With r²SCAN+rVV10, we obtain for C26H36Cd2N2S6 [P-1] a mean Bader charge on nitrogen atoms of -1.06 e, a mean Bader charge on hydrogen atoms of 0.07 e, a mean Bader charge on cadmium atoms of 0.88 e, a mean Bader charge on carbon atoms of 0.01 e and a mean Bader charge on sulfur atoms of -0.42 e.

With SevenNet-l3i5 (machine-learned potential), we obtain for BaLaTi2N5 [P4/mmm] (constrained to the BaLaTi2O5 lattice) an elastic stiffness coefficient c44 of 68.82 GPa, a polycrystalline Poisson's ratio ν (Hill average) of 0.331, a longitudinal sound speed in the polycrystalline material of 6.495 km/s, a polycrystalline shear wave velocity of 3.267 km/s and an elastic-constant Debye temperature T_D of 455.5 K.

Calculations on MgRhIn3 [Cmcm] with r2SCAN yield an imaginary part of the dielectric constant due to interband transitions at 0.5 eV of 74, an imaginary part of the dielectric constant due to interband transitions at 0.75 eV of 60, an imaginary part of the dielectric constant due to interband transitions at 1 eV of 48, an imaginary part of the dielectric constant due to interband transitions at 1.25 eV of 37, an imaginary part of the dielectric constant due to interband transitions at 1.5 eV of 31 and an imaginary part of the dielectric constant due to interband transitions at 2 eV of 20.

Calculations on titanite-type NaTiO(PO4) with r2SCAN yield a Na a-axis RMS displacement at 298 K of 0.146 Å, an rms vibrational amplitude of Na in the b direction at 298 K of 0.083 Å, an rms displacement of Na along c at 298 K of 0.204 Å, a Ti a-axis RMS displacement at 298 K of 0.071 Å, an rms vibrational amplitude of Ti in the b direction at 298 K of 0.071 Å and an rms displacement of Ti along c at 298 K of 0.062 Å.

Calculations on ScNiIrGa [I-4m2] with r2SCAN yield a reflectance (λ = 450 nm) of 44 %, a reflectance (λ = 550 nm) of 48 %, a reflectance (λ = 633 nm) of 53 % and a reflectance (λ = 650 nm) of 55 %.

Calculations on MgInCu [P4/nmm] with r2SCAN yield a theoretical bandgap energy of 0.00 eV.

With PBEsol + SOC, we obtain for Hf3N [P6322] an a-axis resistivity at 300 K of 87 μΩ·cm and a c-axis resistivity at 300 K of 36 μΩ·cm.

Calculations on FeNi [C2/m] with r²SCAN + SOC yield a Ni orbital magnetic moment (spin quantization axis along b) of 0.044 μ_B and a Ni orbital moment for magnetization along [1 0 0.09] of 0.050 μ_B.

With HSE06, we obtain for In2Al2N3Sb [Pm] ((100)-plane biaxial strain: +1.5%) a theoretical bandgap energy of 0.00 eV.

With r²SCAN+rVV10, we obtain for iron(III) arsenate (FeAsO4) [I41/a] (at 6 GPa) a maximum site-projected spin moment of 4.098 μ_B. In the lab, FeAsO4 (P21/c) at ambient pressure shows an ordered moment of 4.01 μB (for Fe, 4.2 K, time-of-flight neutron powder diffraction).

Calculations on AcScSO6 [P312] with HSE06 yield a theoretical E_g (direct) of 4.296 eV.

Calculations on C30H24CdN4O8 [P-1] with r²SCAN+rVV10 yield a V/N of 9.8 Å³/atom.